DFT results

| Formula | Symmetry | Case | experiment | Method | Remark | Net moment [μB/atom] |
|---|---|---|---|---|---|---|
| VTe2 | P63mc | (0001)-plane biaxial strain: +0.75% | - | rev-vdW-DF2 | doubtful | 0.27 |
| SnMn | P6/mmm | - | - | r²SCAN | - | 1.25 |
| GaZnON | Pca21 | - | - | HSE | - | 0.00 |
| K4BN2Cl | Pmm2 | - | - | r²SCAN | - | 0.00 |
| CrZr6As2 | P-62m | - | - | r²SCAN | - | 0.28 |
| CoCdMgAs2O8 | P1 | (001)-plane biaxial strain: -0.8% | - | AM05 | - | 0.23 |
| MoTi15 | P-6m2 | - | - | r²SCAN | - | 0.00 |
| VZrHf2N4 | Pmmm | at a pressure of 3 GPa | - | GGA-PBEsol | doubtful: the run may have ended in a false, metastable or unconverged electronic or spin state | 0.00 |
| Fe3Si | Fm-3m | - | saturation moment per atom = 1.2 μB (saturation magnetization) | HSEsol | - | 2.00 |
| Sm2LuSi6N11 | P4bm | - | - | r²SCAN | 4f moments left out | 0.00 |
| Hf3S | Cmcm | - | - | r²SCAN | - | 0.00 |
| TiS | P-6m2 | - | - | r²SCAN | - | 0.00 |